First-principles data

Within isotropic Eliashberg theory in r2SCAN, ZrNbAl6 (space group Fm-3m) (spin-orbit: if heavy) is found to have a superconducting temperature by isotropic Eliashberg theory of 3.0 K.
ScPdGe (space group P-62m) was studied in isotropic Eliashberg theory in r2SCAN, where its superconducting temperature by isotropic Eliashberg theory equals 2.6 K. Measurements on it find a superconducting temperature of 0.9 K (by resistivity and heat capacity, on a polycrystal).
SrCa3ZnSi7 (space group P-6m2) (spin-orbit: if heavy) was studied in isotropic Eliashberg theory in r2SCAN, where its superconducting temperature by isotropic Eliashberg theory equals 12.6 K.
Within isotropic Eliashberg theory in r2SCAN, Ti9N8 (space group P-31m) (spin-orbit: if heavy) is found to have a superconducting temperature by isotropic Eliashberg theory of 3.9 K.